{"formula": "RbNdIn2I6", "sg": "R3", "xc": "r2SCAN+rVV10", "atomic volume [A^3/atom]": 46.9}
{"formula": "NaAgGa2Te4", "sg": "I-4", "xc": "WC", "atomic volume [A^3/atom]": 31.7}
{"formula": "Ba6Pd2As", "sg": "C2/m", "xc": "r2SCAN+rVV10", "atomic volume [A^3/atom]": 47.9}
{"formula": "Li2La2Si3", "sg": "Cmcm", "xc": "r2SCAN", "atomic volume [A^3/atom]": 21.1}
{"formula": "wurtzite MgSe", "sg": "P63mc", "case": "-4.5% biaxial strain in the (10-10) plane", "xc": "r2SCAN+rVV10", "atomic volume [A^3/atom]": 24.8}
{"formula": "Pd2Co3Pt2Ni", "sg": "I-4m2", "case": "+0.75% biaxial strain in the (100) plane", "xc": "EAM (force field)", "atomic volume [A^3/atom]": 13.0}
{"formula": "CsRb2MoCl6", "sg": "Pmmn", "xc": "r2SCAN+U+rVV10", "atomic volume [A^3/atom]": 35.9}
{"formula": "YPdZn4", "sg": "R3m", "xc": "r2SCAN", "atomic volume [A^3/atom]": 16.6}
{"formula": "CaAgGa3", "sg": "I4mm", "xc": "r2SCAN", "atomic volume [A^3/atom]": 19.9}
{"formula": "SrMg10Ag2", "sg": "Fmmm", "xc": "r2SCAN", "atomic volume [A^3/atom]": 23.2}
{"formula": "Nb2InSn", "sg": "P-6m2", "xc": "r2SCAN", "atomic volume [A^3/atom]": 23.6}
{"formula": "Rb2TlRuCl6", "sg": "I4/m", "xc": "r2SCAN+rVV10", "atomic volume [A^3/atom]": 28.9}
{"formula": "HfSeTe", "sg": "P3m1", "case": "at 1.5 GPa", "xc": "BEEF-vdW", "atomic volume [A^3/atom]": 27.5}
{"formula": "Ta3Nb4Co6", "sg": "R-3m", "xc": "r2SCAN", "atomic volume [A^3/atom]": 14.1}
{"formula": "ordered NiGe1.5Si0.5", "sg": "Aem2", "case": "at a pressure of 1.5 GPa", "xc": "r2SCAN", "atomic volume [A^3/atom]": 14.2}
{"formula": "Al3Se3S", "sg": "R-3m", "xc": "SevenNet-0 (machine-learned potential)", "atomic volume [A^3/atom]": 21.0}
{"formula": "Na2IrH5", "sg": "Pnma", "xc": "r2SCAN", "atomic volume [A^3/atom]": 10.2}
{"formula": "SrLu2S2H4", "sg": "I4/mmm", "case": "uniaxially strained by +0.5% along [100]", "xc": "AM05", "atomic volume [A^3/atom]": 14.2}
{"formula": "AlB2-type LuB2", "sg": "P6/mmm", "expt.": "volume 11.26 Å³/atom (diffraction)", "xc": "BEEF-vdW", "atomic volume [A^3/atom]": 11.2}
{"formula": "Y3LuCo4C4", "sg": "I-42m", "xc": "r2SCAN", "atomic volume [A^3/atom]": 14.9}
{"formula": "Mg5RhAu", "sg": "P4/mmm", "xc": "r2SCAN", "atomic volume [A^3/atom]": 19.1}
{"formula": "CuGaSn2O6", "sg": "R3", "xc": "r2SCAN+rVV10", "atomic volume [A^3/atom]": 11.2}
{"formula": "InAl4As4Sb", "sg": "R3m", "case": "(0001) biaxial strain, ε = -1%", "xc": "GFN1-xTB (tight binding)", "atomic volume [A^3/atom]": 22.9}
{"formula": "BaZnCd6", "sg": "P4/mmm", "case": "(110) biaxial strain, ε = +1%", "xc": "PET-MAD-S 1.6 (machine-learned potential)", "atomic volume [A^3/atom]": 25.8}